Task: estimate the HSE06 result for Cs2LiTi3F12 (R-3m).
Answer: calculated least direct gap 3.30 eV

Q: What does HSE06 give for NaGaH4 (P21/c)?
A: The calculated least direct gap is 3.75 eV.

Q: What does HSE06 give for Zr$_4$ReO$_{28}$P$_7$ (P1, triclinic)?
A: The calculated least direct gap is 2.85 eV.

Q: What does HSE06 give for RaPb3F8 (I4/mmm)?
A: The calculated least direct gap is 5.86 eV, the calculated band gap with spin-orbit coupling is 5.34 eV and the calculated least direct gap with spin-orbit coupling is 5.48 eV.

Q: What does HSE06 give for MoInZnNaN$_4$ (Pc, monoclinic)?
A: The calculated least direct gap is 2.98 eV, the density is 5.25 g/cm³ and the energy above competing phases is 43 meV/atom.

Task: estimate the HSE06 result for TaCoSr$_2$O$_6$ (Fm$\bar{3}$m, cubic).
Answer: calculated least direct gap 3.99 eV and calculated band gap with spin-orbit coupling 3.96 eV

Task: estimate the r2SCAN+U result for MnCdO$_2$ (R$\bar{3}$m, rhombohedral).
Answer: calculated least direct gap 0.09 eV

Task: estimate the HSE06 result for NiCd$_2$TeO$_6$ (P2$_1$/c, monoclinic).
Answer: calculated least direct gap 2.87 eV and calculated band gap with spin-orbit coupling 2.87 eV

Q: What does HSE06 give for U$_2$K$_3$Se$_6$ (R$\bar{3}$c, rhombohedral)?
A: The calculated least direct gap is 1.43 eV.

Q: What does r2SCAN+rVV10 give for HgCsBr$_3$ (P3$_1$21, trigonal)?
A: The calculated least direct gap is 1.80 eV and the calculated band gap with spin-orbit coupling is 1.50 eV.
In the lab, HgCsBr3 (trigonal noncentrosymmetric, P32) shows a band gap of 3.0 eV (powder, UV-vis diffuse reflectance).

Q: What does HSE06 give for Mg$_2$GeTe$_4$ (Pnma, orthorhombic)?
A: The calculated least direct gap is 1.24 eV, the calculated band gap with spin-orbit coupling is 0.90 eV and the calculated least direct gap with spin-orbit coupling is 1.02 eV.

Q: What does r2SCAN+rVV10 give for C$_8$H$_8$Br$_2$CoN$_2$S$_2$ (C2/c, monoclinic)?
A: The calculated least direct gap is 1.54 eV.